When GeIrO4 in I41md is calculated with r2SCAN, the calculated min. direct gap is 0.12 eV.
When a freestanding sheet of BiTeCl in P6₃mc (3-layer stack) is calculated with PBE+D3(BJ), the cleavage energy is 0.4 J/m2.
As measured, CdSe (F-43m) has a zone-centre TO phonon of 169 cm⁻¹ (zincblende, 300 K). When sphalerite-type CdSe is calculated with PBEsol (remark: without LO-TO splitting), the top zone-centre optical mode is 167 cm^-1.
We ran vdW-DF3-opt2 on RhRbAs in P4/nmm and found that its cell volume per atom is 29 Å^3/atom.
We ran PBE on Rb3TaSe4 in I-43m and found that its ρ_calc is 4.13 g/cc and its E_coh is 3.74 eV per atom.
When TaOI₂ in C2/m is calculated with r²SCAN+D4, the ρ_calc is 6.83 g/cc and the E_compound − E_competing phases is -16 meV atom⁻¹.
We ran optB88-vdW on a freestanding sheet of InS (2L, θ = 180°, S atop S) and found that its bilayer binding energy is 0.214 J/m2.
We ran r2SCAN on sulvanite-type TaCu₃Se₄ in P4̄3m and found that its electronic part of the relative permittivity (ε_el) is 6.81.
We ran PBEsol on WSi₂C₃ in I4̄m2 and found that its formation energy is 0.3 eV per atom.
When a freestanding sheet of Sb₂S₃ in R3̄m (3-layer stack) is calculated with PBE+D3(BJ), the cleavage energy is 0.4 J/m2.
When Nb₂SrBaO₆ in Fm3̄m is calculated with r2SCAN, the ρ_calc is 6.24 g/cc, the E_compound − E_competing phases is 6 meV atom⁻¹, the E_coh is 6.47 eV per atom and the DOS(E_F) is 0.24 per eV per atom.
When AlTl₃HgMg₅ in P4mm (wavelength: 800, thickness: 10) is calculated with PBE, from the optical spectrum, the intraband plasma frequency is 8.02 eV.
Measurements on MoAl3 (Cm) find a volume of 15.11 Å³/atom (diffraction). We ran the learned potential PET-MAD, at its own relaxed structure and not DFT's on MoAl3 in Pm-3n and found that its V_0 (MLIP-relaxed structure) is 15.66 Å^3/atom, its formation energy from a machine learning potential at its own optimized geometries is 0.024 eV per atom and its ΔE_MLIP vs. competing phases (all phases MLIP-relaxed) is 376 meV atom⁻¹.
We ran r²SCAN+rVV10 on HfRb₃SbS₂ in Cm and found that its ρ_calc is 4.30 g/cc and its E_coh is 3.73 eV per atom.
We ran r²SCAN+rVV10 with independent particles and HSE06's gap on InRbSiO₄ in Pna2₁ (gap: HSE06, wavelength: 589, thickness: 500) and found that its variation of the optical absorption onset with polarisation is 0.26 eV, its absorption coefficient at 589 nm is 0.00 per μm, its IPA optical dielectric constant is 2.68 and its Abbe number is 47.1.
When Mn₂Li₃O₅ in C2/m is calculated with r²SCAN+U, the current spin polarization along the optimal direction is 0.0 %, the maximal altermagnetic spin-splitting energy is 0.00 eV and the average altermagnetic spin splitting is 0.000 eV.
When antifluorite Li₂S is calculated with PBE, the ν_VRH is 0.180, the longitudinal wave speed c_L in a polycrystal is 7.181 km/s, the transverse elastic wave velocity in the polycrystal is 4.486 km/s and the Debye temperature from elastic constants is 590.4 K.
When LuNaS₂ in R3̄m (gap: HSE06, wavelength: 450, thickness: 500) is calculated with r²SCAN+rVV10 with independent particles and HSE06's gap, at long wavelengths, the n(0) (IPA) is 2.23 and the independent-particle birefringence Δn in the long-wavelength limit is 0.111.
Measurements on CdTe (F-43m) at ambient pressure find a volume of 34.01 Å³/atom (diffraction). We ran r2SCAN on zinc-blende CdTe in F4̄3m (at p = 3 GPa) and found that its cell volume per atom is 33 Å^3/atom.
When BrF in Cmc2₁ is calculated with r²SCAN+rVV10, the cell volume per atom is 22 Å^3/atom.
We ran r²SCAN+U+rVV10 on Mg₂CsCl₅ in P6̄2m and found that its cell volume per atom is 27 Å^3/atom.
We ran PBEsol on ordered Hf₀.₈Zr₀.₂N in R3̄m and found that its lattice parameter a is 3.184 Å and its c lattice constant is 39.02 Å.
When a freestanding sheet of In₃TeSeS in Cm (1 monolayer) is calculated with PBE+D3(BJ), the cleavage energy is 0.3 J/m2.
When AgNaC₂ in P6̄m2 is calculated with r2SCAN, the ρ_calc is 2.95 g/cc, the E_compound − E_competing phases is 432 meV atom⁻¹ and the E_coh is 4.39 eV per atom.